First-principles data

HSE run on MgCd3S4 [P3m1], ε_[0001] = +3%, uniaxial finished: calculated Eg^dir = 2.398 eV, elastic strain energy = 4.794 meV per atom, uniaxial normal stress (compression negative) = 2.126 GPa
MS-PBEl run on trigonal Se [P3121], under 6 GPa finished: calculated Eg^dir = 0.419 eV; vs observed: Se (P3221) at ambient pressure: smallest direct gap 1.95 eV (at an unstated temperature)
HISS run on CdGaAlSeS2Te [P1] finished: calculated Eg^dir = 3.009 eV, GH = 22.85 GPa, VRH Young's modulus = 57.84 GPa, Poisson's ratio (Voigt–Reuss–Hill average) = 0.266, longitudinal sound velocity vl (polycrystalline) = 4.029 km/s, transverse wave speed cT in a polycrystalline solid = 2.276 km/s
MS2 run on CoSbS [Pmn21], on the lattice of CoAsS (remark: doubtful: the gap is so narrow that the bands may be crossed or inverted) finished: calculated Eg^dir = 0.668 eV; vs observed: CoSbS (Pbca): band gap 0.69 eV (undoped, from high-temperature resistivity, Arrhenius fit of resistivity)